Simulation summary

When monoclinic Cl1 I3 Sn2 [C2/m] is calculated with r2SCAN+rVV10, the principal component of the electric field gradient at the chlorine site is -1.25 ×10²¹ V/m², the η of the EFG at Cl is 0.12, the unsigned quadrupole coupling constant (QCC) of Cl is 2.47 MHz and the highest nuclear quadrupole resonance frequency of chlorine is 1.24 MHz.

We ran r²SCAN on orthorhombic Co1 In1 O3 [Cmcm] and found that its bulk modulus is 178 GPa.

When rhombohedral manganese disulfide (MnS2) [R-3m] is calculated with rMS-RPBEl, the total magnetic moment per atom is 1.00 Bohr magnetons per atom.

We ran r²SCAN on CsV3O6(TeO3)2 [P63] and found that its bulk modulus is 46 GPa.

When a (100) slab of orthorhombic Bi2 Mg1 Sr2 [Cmc2_1] (9.7 Å thick film) is calculated with r²SCAN, the surface ionization energy is 3.76 eV.

When tetragonal B2 Mo1 W1 [I-4m2] is calculated with r²SCAN, the unscreened Drude plasma energy is 5.62 eV, the minimum principal-axis bare plasma energy ħω_p,min is 4.74 eV, the plasmonic quality factor −ε1/ε2 at 633 nm is 0.08, the solar energy absorption of an opaque layer is 35 %, the visible light transmittance of a 10 nm film is 15 % and the energy width ΔE of the hyperbolic window is 0.00 eV.

When Gd2 Mo1 O6 (C2/c) is measured, the band gap is 3.28 eV (powder, absorption edge from reflection spectrum). We ran r²SCAN on tetragonal Gd2 Mo1 O6 [I4_1/acd] and found that its theoretical Eg (direct) is 2.87 eV.

We ran rVV10 on C2H4N2Se2 [P21/c] (on the lattice of C2H4N2S2) and found that its me* is 1.09 m0.

We ran r²SCAN on monoclinic Cu8 S4 Te1 [Cm] and found that its 3d-projected electron count per Cu site in the occupied bands is 9.7, its barycentre of the filled part of the Cu 3d band referenced to the Fermi energy is -2.54 eV, its 5s-projected electron count per Te site in the occupied bands is 1.9, its barycentre of the filled part of the Te 5s band referenced to the Fermi energy is -11.72 eV, its 5p-projected electron count per Te site in the occupied bands is 4.5 and its barycentre of the filled part of the Te 5p band referenced to the Fermi energy is -3.41 eV.

When hexagonal Cs1 Ga1 O4 Si1 [P6_3] is calculated with r²SCAN, the me* (∥ ab) is 0.44 m0 and the me* along c is 0.46 m0.

We ran r2SCAN+rVV10 on Zr2SSeTe2 [P3m1] (-3% biaxial strain in the (0001) plane) and found that its lowest ω_opt(Γ) (< 0 if imaginary) is 23.84 cm-1.

We ran r²SCAN on monoclinic N3 Y2 Zr2 [C2/m] and found that its ρ(300 K) for 8 nm × 8 nm wire (r2SCAN, SOC-corrected where applicable) is 68.4 micro-ohm cm, its τ_Drude (300 K, r2SCAN, SOC-corrected where applicable) is 12.5 fs, its r2SCAN Ziman electron-phonon resistivity at 77 K, SOC-corrected where applicable is 4.55 micro-ohm cm, its plasma frequency ωp (r²SCAN, with any spin-orbit correction) is 2.72 eV, its r2SCAN phonon-limited temperature coefficient of resistivity α at room temperature with any correction for spin-orbit coupling is 0.427 % per K and its r2SCAN electrical resistivity anisotropy ratio (max/min, including any SOC correction) is 1.54.